DFT results

crystal, symmetry, case, functional, remark, result, experiment
EuSnNAs, P3m1, -, SevenNet-0 (machine-learned potential), -, bulk modulus 52 GPa, -
SnNaN, P6₃mc, -, r2SCAN, -, volume 17.6 Å³ per atom, "volume = 17.44 Å³/atom (220 K, diffraction)"
HgZnSSe, R3m, -3.6% uniaxial strain along [0001], r2SCAN, -, "energy relative to the unstrained cell 8.677 meV/atom; uniaxial stress, positive in tension -2.982 GPa", -
KScSe2, R-3m, -, r2SCAN+rVV10, -, density 3.91 g/cm³; cohesive energy 4.53 eV/atom, -
Mn₂Na₃O₅, P1̄, -, r2SCAN+U, -, density 4.15 g/cm³; energy above competing phases 36 meV/atom, -
Cu₄Gd₂GeSi₃, P4mm, -, r2SCAN+rVV10, the magnetic order is undecided, largest atomic moment 7.07 μB; size of the spin polarisation at Fermi level 3 %, -
GaNaF₄, C2, -, r2SCAN, -, computed least direct gap 6.41 eV, -
HgNb₄, I4/mmm, -, optB86b-vdW, -, volume 18.3 Å³ per atom, -
Sn₂Cu₃Ag₃, Pm, -, PET-OMat-S (machine-learned potential), -, lowest optical phonon at the zone centre (negative if imaginary) 30.37 cm⁻¹, -
cubic cesium tin chloride, Pm3̄m, temperature: 300, "self-consistent phonons (a learned potential corrected by r2SCAN, on DFT's structure as the potential relaxed it when warm)", -, "lowest static frequency in the superlattice at 300 K by SCPH in a potential corrected to r2SCAN 7 cm⁻¹; static frequency of the softest mode that doubles the cell at 300 K by SCPH in a potential corrected to r2SCAN 7 cm⁻¹; static frequency of the lowest optical mode at Γ at 300 K by SCPH in a potential corrected to r2SCAN 29 cm⁻¹; static frequency of the lowest optical mode at Γ, if it's polar, at 300 K by SCPH in a potential corrected to r2SCAN 29 cm⁻¹; anharmonicity σ at 300 K by SCPH as relaxed by a learned potential corrected to r2SCAN 0.6; volume at 300 K by SCPH in a potential corrected to r2SCAN 35.58 Å³ per atom", volume = 33.35 Å³/atom (diffraction)
CaIrO3-type sodium magnesium fluoride, -, -, r2SCAN, -, energy of formation -3.48 eV per atom, NaMgF3 (Pnma): formation enthalpy = -1716 kJ/mol (298 K)
CrKCl₃, Pbam, -, r2SCAN+U, -, largest atomic moment 3.48 μB; magnetisation 0.38 T; lead of parallel spins over the best other order 12.2 meV per magnetic atom, -